Computed values

HSE06+D3 run on tetragonal strontium acetylide finished: calculated Eg (direct) = 3.73 eV
DFT (r2SCAN) run on elemental silicon (space group C2/m, monoclinic) finished: calculated Eg (direct) = 0.85 eV; vs measured: Si (diamond, Fd-3m): smallest direct gap = 3.3 eV (300 K)
r2SCAN+rVV10 run on C2H6TeSBr4 (space group P-1, triclinic) finished: calculated Eg (direct) = 2.21 eV, calculated energy gap including spin-orbit interaction = 1.98 eV
hybrid DFT (HSE06) run on NbTlO2F2 (space group P31m, trigonal) finished: calculated Eg (direct) = 4.68 eV
hybrid DFT (HSE06) run on SnInScI6 (space group P312, trigonal) finished: calculated Eg (direct) = 2.53 eV, calculated energy gap including spin-orbit interaction = 2.25 eV, calculated min. direct gap (incl. SOC) = 2.37 eV
hybrid DFT (HSE06) run on Cd4KAs3 (space group R-3m, rhombohedral) finished: calculated Eg (direct) = 0.08 eV, calculated energy gap including spin-orbit interaction = 0.00 eV
HSEsol run on rock-salt potassium bromide (space group Fm-3m, cubic) finished: calculated Eg (direct) = 5.52 eV; vs measured: band gap = 7.5 eV
hybrid DFT (HSE06) run on K3CdMn2F9 (space group P-3m1) finished: calculated Eg (direct) = 4.19 eV
hybrid DFT (HSE06) run on C8H13BaCoNO10 (space group P-1) finished: calculated Eg (direct) = 5.10 eV
hybrid DFT (HSE06) run on FeLiRbSe2 (space group I-4m2, tetragonal) finished: calculated Eg (direct) = 2.83 eV
hybrid DFT (HSE06) run on HgAgTeCl (space group Pbam, orthorhombic) finished: calculated Eg (direct) = 1.65 eV
DFT (r2SCAN) run on AcAlNpO6 (space group P312) finished: calculated Eg (direct) = 2.04 eV, calculated energy gap including spin-orbit interaction = 1.76 eV
hybrid DFT (HSE06) run on V2CoAg2S6 (space group C2/m, monoclinic) finished: calculated Eg (direct) = 1.34 eV
hybrid DFT (HSE06) run on Cs2OHF (space group P2_1/m, monoclinic) finished: calculated Eg (direct) = 5.54 eV, calculated energy gap including spin-orbit interaction = 5.44 eV
hybrid DFT (HSE06) run on CaBi2Ta2O9 (space group Cmc21) finished: calculated Eg (direct) = 4.30 eV, calculated energy gap including spin-orbit interaction = 4.04 eV
hybrid DFT (HSE06) run on PdCuKSe5 (space group P2_1/m, monoclinic) finished: calculated Eg (direct) = 1.89 eV, calculated energy gap including spin-orbit interaction = 1.79 eV
r2SCANh run on wurtzite-stannite Cu2CdGeS4 (space group Pmn21), on the r2SCAN structure finished: calculated Eg (direct) = 1.49 eV; vs measured: band gap = 2.05 eV (orthorhombic wurtzite-like, quoted from earlier experiment)
hybrid DFT (HSE06) run on BiAg3Te3 (space group R-3, rhombohedral) finished: calculated Eg (direct) = 1.39 eV, calculated energy gap including spin-orbit interaction = 0.68 eV, calculated min. direct gap (incl. SOC) = 0.84 eV
hybrid DFT (HSE06) run on CoLiCl3 (space group P2_1/m, monoclinic) finished: calculated Eg (direct) = 4.55 eV
hybrid DFT (HSE06) run on C10H20Cl3NbO2 (space group P-1, triclinic) finished: calculated Eg (direct) = 3.38 eV, calculated energy gap including spin-orbit interaction = 3.38 eV
hybrid DFT (HSE06) run on GaSbTe (space group R-3m) finished: calculated Eg (direct) = 0.64 eV
hybrid DFT (HSE06) run on disodium diselenide (space group P-62m, hexagonal) finished: calculated Eg (direct) = 1.88 eV, calculated energy gap including spin-orbit interaction = 0.67 eV, calculated min. direct gap (incl. SOC) = 1.76 eV
r2SCAN+rVV10 run on Mg2TiCN4 (space group P-3m1, trigonal) finished: calculated Eg (direct) = 1.68 eV
hybrid DFT (HSE06) run on V2ZrPbO8 (space group P-3m1, trigonal) finished: calculated Eg (direct) = 4.57 eV, calculated energy gap including spin-orbit interaction = 4.42 eV, calculated min. direct gap (incl. SOC) = 4.52 eV
DFT (r2SCAN) run on beta-cadmium(II) oxalate finished: calculated Eg (direct) = 3.89 eV
hybrid DFT (HSE06) run on TiTl2I4Br2 (space group C2/m, monoclinic) finished: calculated Eg (direct) = 1.73 eV, calculated energy gap including spin-orbit interaction = 1.62 eV, calculated min. direct gap (incl. SOC) = 1.64 eV
hybrid DFT (HSE06) run on C14H13BrO4 (space group P-1, triclinic) finished: calculated Eg (direct) = 4.00 eV, calculated energy gap including spin-orbit interaction = 3.96 eV
hybrid DFT (HSE06) run on C10H4ClMnO4S (space group P-1) finished: calculated Eg (direct) = 3.21 eV, calculated energy gap including spin-orbit interaction = 3.18 eV
r2SCAN+U run on NbFeF6 (space group P-1, triclinic) finished: calculated Eg (direct) = 0.81 eV
hybrid DFT (HSE06) run on RhNiLa2O6 (space group C2/m, monoclinic) finished: calculated Eg (direct) = 1.41 eV
hybrid DFT (HSE06) run on thallous dihydrogen phosphate (space group P-1, triclinic) finished: calculated Eg (direct) = 5.38 eV, calculated energy gap including spin-orbit interaction = 5.13 eV, calculated min. direct gap (incl. SOC) = 5.15 eV
hybrid DFT (HSE06) run on V2AmO5 (space group Pmmn, orthorhombic) finished: calculated Eg (direct) = 0.51 eV